Mg(HSeO3)2 in P21/c | a hybrid's calculation of manganese's light (HSE06 ΔSCF on r²SCAN+U's structure, scaled to measurement) | photon energy of Mn(II) emission: 1.501 eV
olivine-type Mg2SnS4 | a hybrid's calculation of manganese's light (HSE06 ΔSCF on r²SCAN+U's structure, scaled to measurement) | photon energy of Mn(II) emission: 1.703 eV
TlCdClF2 in P4mm | a hybrid's calculation of manganese's light (HSE06 ΔSCF on r²SCAN+U's structure, scaled to measurement) | photon energy of Mn(II) emission: 2.18 eV
CaZr(AsO4)(PO4) in I-4m2 | a hybrid's calculation of manganese's light (HSE06 ΔSCF on r²SCAN+U's structure, scaled to measurement) | photon energy of Mn(II) emission: 2.54 eV